Simulation summary

Formula; Space group; System; Method; Result; measured
rhombohedral LiVF₃; No. 161; -; r²SCAN+U; formation energy -3.05 eV atom⁻¹; -
M-yttrium tantalate; No. 15; point defect Mn_Ta, substituted fraction x = 1/4; HSE06 hybrid DFT; "calculated width of the largest electronic gap close to E_F 2.846 eV; calculated gap between the highest occupied and lowest unoccupied levels 2.846 eV; total spin magnetic moment of the cell 2 μB; maximum spin magnetic moment on a single atom 1.678 μB"; undoped YTaO4 (C2/c): band gap 5.0 eV (transmittance)
PuBr3-type neodymium(III) bromide; -; at a temperature of 600 K; r²SCAN+rVV10; "median group velocity of heat-carrying phonons along the direction of lowest thermal conductivity 1.1 km s⁻¹; median τ of heat-carrying phonons along the direction of lowest κ 13 ps"; -
trigonal SbTeBr; No. 156; -; r²SCAN+D3(BJ); "calculated width of the largest electronic gap close to E_F 1.082 eV; calculated gap between the highest occupied and lowest unoccupied levels 1.082 eV"; -
trigonal MgAl₂C₂ (0001) with a 1:2 ordered perovskite Ba₃MgNb₂O₉ (0001) overlayer; -; -; r²SCAN+rVV10 with HSE06 band edges; "valence band step from the substrate to the film -3.63 eV; conduction band step from the substrate to the film -1.90 eV"; -
cubic lead diselenide (PbSe₂); No. 205; holes; HSE06 + SOC; "maximum PF/τ at 300 K 3.1 ×10¹⁰ W/(m K² s); maximum PF/τ at 600 K 10 ×10¹⁰ W/(m K² s); maximum PF/τ at 900 K 21 ×10¹⁰ W/(m K² s)"; -
monoclinic YBi₁₅O₂₄; No. 6; -; r2SCAN meta-GGA; "yttrium electric field gradient (V_zz) 12.7 ×10²¹ V/m²; η of the EFG at Y 0.12"; -
monoclinic C₇H₃N₂O₆Rb; No. 15; -; r²SCAN+rVV10; "energy above the ground-state hull 508 meV atom⁻¹; E_coh 5.08 eV atom⁻¹; mass per unit volume 2.17 g/cm3"; -
tetragonal HgCdTe₂; No. 115; point defect V_Te; the study of a defect in DD-RSH-CAM (with r²SCAN+rVV10's lattice and size correction); "energy distance from the anion vacancy's deepest charge transition level to the closer band edge with the DD-RSH-CAM hybrid functional 0.36 eV; DD-RSH-CAM donor transition level below the conduction band minimum 0.36 eV"; -
rhombohedral ZnAlSbS; No. 160; -; PET-OMat-S (machine-learned potential); formation energy -0.43 eV atom⁻¹; -
orthorhombic yttrium molybdate (Y₂Mo₃O₁₂); No. 32; point defect Mo_Y, 4c site (0.19, 0.5, 0.47); r²SCAN with HSE06 band edges; FWHM at 300 K of the luminescence from electron capture by a centre of charge +2 0.61 eV; -
trigonal BaRhPuO₆; No. 163; -; r²SCAN shifted to the HSE06 gap; "static refractive index n(0) 2.50; high-frequency dielectric constant ε_∞ 6.24; n at 589 nm 2.58; optical anisotropy Δn in the long-wavelength limit 0.494; birefringence at a wavelength of 589 nm 0.423; direct-transition absorption onset at α = 1 × 10⁴ cm⁻¹ 1.86 eV"; -
hexagonal Y₂NS; No. 194; lattice parameters set to Sc₂NS values; r2SCAN meta-GGA; "basal-plane resistivity due to electron-phonon scattering at 300 K 12.55 μΩ·cm; phonon contribution to the c-axis resistivity at 300 K 53.65 μΩ·cm; λ 0.350; electron mean free path λ (300 K) 9.226 nm"; -
triclinic Ba₃Te₄O₁₁; No. 2; -; r²SCAN shifted to the HSE06 gap; "direct-transition absorption onset at α = 1 × 10⁴ cm⁻¹ 4.50 eV; calculated energy difference ΔE (absorption onset minus band gap) 0.04 eV; direct-transition absorption onset at α = 10 × 10⁴ cm⁻¹ 4.68 eV; α_dir(589 nm) 0.00 per μm; ideal PCE at 0.5 μm absorber thickness (direct transitions only) 0.0 %"; -
LiAg2Cl4; Imma; -; HSE06 hybrid DFT; calculated E_g 0.82 eV; -
tetragonal BaAgTeF; No. 129; point defect V_Ag, growth conditions giving the lowest defect formation energy; r²SCAN+rVV10 with HSE06 band edges; E_form (E_F at midgap) -0.49 eV; -